## NaSc(SeO3)2 (Pnma)
PBE+D3 results
volume: 14.4 Å³ per atom
experimental value: volume 14.24 Å³/atom (298 K, diffraction)